| Compound | Space group | System | Method | Remark | Result | measured |
|---|---|---|---|---|---|---|
| Au2Zn2Sb | I4/mmm | 121Sb Mössbauer spectrum | r2SCAN meta-GGA | - | antimony isomer shift referenced to InSb -3.63 mm/s; nuclear quadrupole coupling constant of antimony 2.18 mm/s; electric field gradient V_zz at Sb -4.97 ×10²¹ V/m²; asymmetry parameter η of the Sb EFG tensor 0.00 | - |
| CaYAl3O7 | Cmm2, #35 | - | r2SCAN meta-GGA | - | electric field gradient V_zz at Ca -3.67 ×10²¹ V/m²; asymmetry parameter η of the Ca EFG tensor 0.38; magnitude of C_Q(Ca) 3.62 MHz; highest nuclear quadrupole resonance frequency of calcium 0.764 MHz; electric field gradient V_zz at Y -12.1 ×10²¹ V/m²; asymmetry parameter η of the Y EFG tensor 0.21 | - |
| Hf2Cu2GeSiAs2 | P-4m2, #115 | - | r2SCAN meta-GGA | - | distance between the nearest copper and arsenic atoms 2.51 angstrom; distance between the nearest germanium and silicon atoms 2.58 angstrom; distance between the nearest hafnium and arsenic atoms 2.76 angstrom | - |
| ScZr4N | C2/c, #15 | - | r2SCAN meta-GGA | - | E_form -0.7 eV atom⁻¹ | - |
| Pb3SnS2Te2 | Cm, #8 | - | HSE06 hybrid DFT | - | optical absorption threshold at 10 per micron 1.486 eV; R(589 nm) 50.60 %; refractive index at a wavelength of 589 nm 5.502; extinction coefficient κ (λ = 589 nm) 1.508; refractive index at a wavelength of 193 nm 1.014; extinction coefficient κ (λ = 193 nm) 1.768 | - |
| Mg5Ag3In | P6_3/mcm, #193 | - | r2SCAN meta-GGA | - | ρλ product along the least favorable axis 16.6 ×10⁻¹⁶ Ω m² | - |
| LaZnSn2 | P4/nmm, #129 | - | r2SCAN meta-GGA | metallic, and in good metals electrons carry most of the heat | K/μ 1.85; longitudinal sound velocity 3.79 km/s; transverse sound velocity 2.13 km/s; v_m 2.37 km/s; Debye temp. 238 K; minimum lattice thermal conductivity κ_min 0.51 W/mK | - |
| HfTi2NiRh2Al3 | Amm2, #38 | - | r2SCAN meta-GGA | - | unscreened Drude ħω_p 1.59 eV; minimum Drude plasma frequency over polarization directions 0.81 eV; lowest plasmon energy ħω_pl 16.59 eV; total solar absorptance of an opaque surface 42 %; luminous transmittance of a 10 nm thick film 20 %; width of the energy range where the principal components of Re ε differ in sign 0.00 eV | - |
| PdCu3N | Pm-3m | holes | r2SCAN+SOC | The undoped crystal's own electrons and holes change the coefficient by 10 μV/K or more up to 10²⁰ per cm³ at 300 K, up to 10²¹ at 600 K and up to 10²¹ at 900 K, and the second set's often at heavier doping and lower temperature too. Those values, of which some even have their sign reversed, hang on the overlap, and on giving electrons and holes the same relaxation time. r2SCAN can close a real gap. HSE06 gives these bands no gap | thermopower at 900 K for a doping level of 1e+18 cm⁻³ -20 uV/K; thermopower at 900 K for a doping level of 1e+19 cm⁻³ -19 uV/K; thermopower at 900 K for a doping level of 1e+20 cm⁻³ -9 uV/K; thermopower at 900 K for a doping level of 1e+21 cm⁻³ 41 uV/K | - |
| (01-12)-oriented BaCaAg2As2 surface | P-3m1, #164 | Ag termination above As | r2SCAN+rVV10 | - | surface relaxation Δz of the outer Ag atoms (relative to the slab center, outward positive) -0.15 angstrom | - |
| Y2Ni3AlSi4 | P-4m2, #115 | - | r2SCAN meta-GGA | - | E_form -0.8 eV atom⁻¹ | - |
| ZrNi2Si | P6_3/mmc, #194 | - | r2SCAN meta-GGA | - | density ρ 7.158 g/cm³; ⟨d_NN⟩ 2.445 angstrom; cell length a 3.948 angstrom; unit cell dimension c 8.135 angstrom; ⟨d⟩ from the Si site to its 6 NNs 2.371 angstrom | - |
| Mg2CdZnS4 | P3m1 | -1.2% biaxial strain in the (0001) plane | HSE06 hybrid DFT | - | ε_⊥ (normal to the (0001) plane) 0.931 % | - |
| In2O3 | Pbca, #61 | 300 K | r2SCAN meta-GGA | - | lattice heat conductivity 9.6 W/mK; lattice thermal conductivity κ_pure of isotopically pure material 9.7 W/mK; polycrystalline lattice thermal conductivity (100 nm grain size) 5.3 W/mK; lattice thermal diffusivity 3.6 mm²/s; ρc_v 2.64 MJ/(m³ K); C_v-weighted anharmonic phonon linewidth as % of frequency 1.9 | In2O3 (Ia-3): thermal conductivity = 15 W/(m K) (single crystal, 300 K) |
| FeAgZn2 | P4/mmm, #123 | - | r2SCAN meta-GGA | - | net magnetization 0.0 μB per atom | - |
| spinel CdAl2O4 | - | - | r2SCAN meta-GGA | - | density ρ 5.21 g/cm³; energy relative to the most stable decomposition products 28 meV per atom; cohesive energy per atom 5.50 eV atom⁻¹ | - |
| Sc3Ni8Cu | R3m, #160 | - | r2SCAN meta-GGA | - | optical absorption per unit volume of a small spherical particle in water between 400 and 700 nm 17 μm²/μm³; optical absorption per unit volume of a small spherical particle in water between 700 and 1350 nm 3.9 μm²/μm³ | - |
| MgTiNi14 | P4/mmm, #123 | - | r2SCAN meta-GGA | - | electric field gradient V_zz at Mg 0.12 ×10²¹ V/m²; asymmetry parameter η of the Mg EFG tensor 0.00; magnitude of C_Q(Mg) 0.579 MHz; highest nuclear quadrupole resonance frequency of magnesium 0.174 MHz; electric field gradient V_zz at Ti -1.03 ×10²¹ V/m²; asymmetry parameter η of the Ti EFG tensor 0.00 | - |
| ScSnSbTe4 | R3m, #160 | - | SCAN+rVV10 | - | electron effective mass m* 0.21 m_0 | - |
| amorphous ZrO2 | - | Pt on Zr's site, mean over sites | HSE06 hybrid DFT | this method failed its lab check; a learned potential made the glass | Anderson effective correlation energy U for the 0 charge state 1.72 eV; Anderson effective correlation energy U for the -1 charge state -0.17 eV; Anderson effective correlation energy U for the -2 charge state 1.95 eV; Anderson effective correlation energy U for the -3 charge state -0.85 eV | - |
| EuAu2 | Imma, #74 | - | r2SCAN meta-GGA | - | DOS at E_F with SOC 0.59 per eV per atom | - |
| TiRh5 | Cmmm, #65 | - | HISS | - | bulk modulus 279 GPa | - |
| Cs(NH3)NH2 | Pnma, #62 | P dopant on a N site, Wyckoff position 4c at (0.14, 0.25, 0.38), chemical potentials set by the host's decomposition phases | r2SCAN with HSE06 band edges | - | energy of formation for net charge +1 with the electron chemical potential at the VBM -0.39 eV; energy of formation for net charge 0 with the electron chemical potential at the VBM 0.55 eV | - |
| Ti2InN | P63/mmc | - | r2SCAN meta-GGA | - | energy of the highest-frequency phonon mode 72 meV | - |
| (001)-oriented Cs(NH3)OH surface | P2_1/c, #14 | H (out of CsH2) termination above H, N, half a layer of H, N, H, Cs, half a layer of H, H, CsH (out of CsH2) and H, from the bulk band edges | r2SCAN+rVV10 | - | surface ionization energy 4.4 eV | - |
| ZrAl3-type Pd3In | - | under biaxial strain of -1% in the (100) plane | DFT (PBEsol) | - | min. optical phonon freq. at Γ (imag. as negative) 104.0 cm-1 | - |
| CrTaO4 | P2/c, #13 | - | r2SCAN+U | - | effective mass of electrons at an angle of 19° to [10−1] 1.2 m_0; electron effective mass m_e* along the b direction 1.9 m_0; effective mass of electrons at an angle of 24° to [101] 3.2 m_0 | - |
| TbNiGe | Pnma, #62 | - | r2SCAN meta-GGA | - | plasma frequency ω_p 3.46 eV; Fermi velocity v_F (rms) 3.69 ×10⁵ m/s; product of electrical resistivity ρ and carrier mean free path λ 16.1 ×10⁻¹⁶ Ω m²; smallest intraband plasma frequency 3.03 eV; maximum plasma frequency 4.13 eV; ρλ product along the best axis 10.9 ×10⁻¹⁶ Ω m² | - |
| α-KNO3 | - | electrons as charge carriers | r2SCAN+SOC | - | thermopower at room temperature for a doping level of 1e+18 cm⁻³ -591 uV/K; thermopower at room temperature for a doping level of 1e+19 cm⁻³ -393 uV/K; thermopower at room temperature for a doping level of 1e+20 cm⁻³ -204 uV/K; thermopower at room temperature for a doping level of 1e+21 cm⁻³ -65 uV/K | - |
| 1L-SnS2/Ti3C2Cl2 | - | - | r2SCAN+rVV10 | - | unrelaxed work of separation W_sep 0.233 J/m^2; monolayer–substrate separation 3.36 angstrom; contact work function 4.50 eV; ΔE_vac on adding the sheet 0.697 eV | - |
| VMnRuAl | F-43m, #216 | - | r2SCAN meta-GGA | - | V 3d PDOS at E_F (states/eV/V atom) 0.28; Mn 3d PDOS at E_F (states/eV/Mn atom) 1.22; Ru 4d PDOS at E_F (states/eV/Ru atom) 0.48; Al 3p PDOS at E_F (states/eV/Al atom) 0.041 | - |
| HgBr2 | P3m1, #156 | - | rVV10 | - | min. optical phonon freq. at Γ (imag. as negative) 13.52 cm-1 | - |